Calculated properties

Crystal, Space group, Case, Method, Remark, Result, measured
Cs3UBr2Cl6, C2/m, -, r2SCAN+U, -, energy above hull (E_hull) 74 meV/atom; D_calc 3.43 g cm⁻³, -
Fd-3m ScNi2(111) on P63/mmc MoS2(0001), -, -, r2SCAN+rVV10 with HSE06 band edges, this method failed a lab check: a barrier's change between two metals on one substrate, φBn 0.636 eV; φBp 0.810 eV, -
BaAgZn2, R-3m, -, DFT-PBEsol, -, room-temperature resistivity 36.0 μΩ cm, -
PdC6N4H8Cl2, P-1, -, r2SCAN+rVV10, -, second-order elastic constant C45 2.2 GPa; second-order elastic constant C46 4.2 GPa; second-order elastic constant C56 1.3 GPa, -
CsIrV2O8, P-3, -, DFT-r2SCAN, -, magnetic moment at the Ir site 0.77 Bohr magnetons, -
CuAl, P4/nmm, -, DFT-r2SCAN, -, average volume per atom 13.3 Å³/atom, CuAl (C2/m): volume 14.03 Å³/atom (diffraction)
α-platinic oxide, P63mc, point defect Li_i, r2SCAN+rVV10 with HSE06 band edges, further charges may be stable, PL band width W(300 K) for hole capture by the 0 state 0.50 eV, -
Ta2W3, R-3m, "uniaxially strained by -4.5% along [0001], zero transverse strain", r2SCAN-L, -, density of states N(E) averaged over approximately EF ± 0.2 eV 0.518 states/eV per atom; E(ε) − E(0) 50.30 meV/atom; uniaxial normal stress (compression negative) -22.70 GPa, -
non-crystalline HfO2, -, "point defect Pt_Hf, mean across sites", DFT-HSE06, this method failed its lab check; a learned potential made the glass, Anderson effective correlation energy U for the 0 charge state 1.95 eV; Anderson effective correlation energy U for the -1 charge state -0.57 eV; Anderson effective correlation energy U for the -2 charge state 1.89 eV; Anderson effective correlation energy U for the -3 charge state -0.55 eV, -
Ba5As2OS, Cmc21, -, r2SCAN+rVV10, -, E(VB) − E(VB−1) 0.17 eV, -
α-Zr, P63/mmc, -, r2SCAN0, -, K0 100 GPa, bulk modulus 89.24 GPa (298 K)
Rh3IrS6, P-1, -, r2SCAN+rVV10, -, D_calc 7.36 g cm⁻³; signed distance to the hull of all other phases (positive above) -2 meV/atom; cohesive energy 4.97 eV atom⁻¹, -